First-principles data

r2SCAN meta-GGA predicts that C1 W1 Zr1 (P-62m, no. 189) has a lattice parameter a of 6.548 Å, a c-axis length of 3.257 Å, a mass density of 11.82 g/cm³ and a mean distance to the closest neighbouring atom of 2.431 Å. r2SCAN+D3(BJ) gives bismuthinite (Bi2S3) (uniaxial strain ε = -2.4% along [001]) a frequency of the lowest Γ-point optical mode (negative values denote imaginary frequencies) of 17.54 1/cm. r2SCAN meta-GGA predicts that the point defect C_O (site 1 of 3) in Ruddlesden-Popper Sr3Fe2O7 (1 in every 28 substituted) (remark: doubtful) has a spin polarization around the Fermi energy of 11.20 %. r2SCAN meta-GGA predicts that As3 La1 (C2/m, no. 12) has an elastic stiffness C44 of 32.2 GPa, an elastic stiffness C55 of 36.7 GPa, an elastic stiffness C66 of 43.3 GPa, an elastic stiffness C15 of -11.3 GPa, an elastic stiffness C25 of 5.5 GPa and an elastic stiffness C35 of -9.2 GPa. r2SCAN meta-GGA gives Al2 Co1 Rh1 (P4/mmm, no. 123) a L* (CIELAB colour) of 74, a CIE a* of 4, a CIELAB b* of 2 and a chroma in the CIE L*a*b* colour space of 5. MACE-MPA-0 (machine-learned potential) predicts that Fe1 O3 Ti1 (R-3c, no. 167) (remark: not the ground state; doubtful: it relaxed to a cell whose proportions differ from the given one's by over 8%) has a cell volume per atom of 11.4 Å³/atom. As measured, Fe1 O3 Ti1 (R-3) has a volume of 10.53 Å³/atom (diffraction). r2SCAN meta-GGA predicts that Ru2 V4 W3 (P-3m1, no. 164) (remark: metallic, and in good metals electrons carry most of the heat) has a Pugh's ratio B/G of 2.13, a speed of longitudinal sound waves of 5.94 km s⁻¹, a transverse acoustic velocity of 3.19 km s⁻¹, a mean sound speed of 3.57 km s⁻¹, a θ_D of 439 K and a minimum lattice thermal conductivity κ_min of 1.2 W/mK. r2SCAN meta-GGA gives Ce1 O1 Sb1 Zn1 (P4/nmm, no. 129) a relative change in magnetic moment per unit volumetric strain, (dM/M)/(dV/V) of 0.21 and a hydrostatic bulk modulus of 62.7 GPa.